Values from experiment

## BaBiO3 (cubic double perovskite, Fm-3m, 40 atoms per cell, 900 K, neutron powder diffraction)
Measured results
volume of the conventional unit cell: 674 Å³

## URe2 (C14, P63/mmc, 12 atoms per cell, 486 K, X-ray diffraction)
Measured results
volume of the conventional unit cell: 218.8 Å³

## Y2Ti2O7 (pyrochlore, Fd-3m, Z = 8, 273 K, regression of lattice parameter data, value at 0 C)
Measured results
volume of the conventional unit cell: 1028 Å³

## NaBr (cubic, Fm-3m, 8 atoms per cell, single crystal)
Measured results
volume of the conventional unit cell: 211.7 Å³

## BaTiO3 (E2_1 (perovskite type), Pm-3m, Z = 1, listed as cubic, diffraction)
Measured results
volume of the conventional unit cell: 63.04 Å³

## USnRu (Fe2P type, P-62m, 9 atoms per cell, X-ray diffraction)
Measured results
volume of the conventional unit cell: 186.3 Å³

## UBe13 (cubic, Fm-3c, 112 atoms per cell)
Measured results
volume of the conventional unit cell: 1079 Å³

## ZnHgC4Se4N4 (I-4, 28 atoms per cell, 293 K, diffraction)
Measured results
volume of the conventional unit cell: 596.9 Å³

## InMg (L1_0 (AuCu type), P4/mmm, Z = 1)
Measured results
volume of the conventional unit cell: 45.98 Å³

## Na2S (anti-fluorite, Fm-3m, Z = 4)
Measured results
volume of the conventional unit cell: 280.6 Å³

## HfRh3 (Cu3Au type, Pm-3m, Z = 1)
Measured results
volume of the conventional unit cell: 59.82 Å³

## DyHg2 (P6/mmm, 3 atoms per cell, diffraction)
Measured results
volume of the conventional unit cell: 69.81 Å³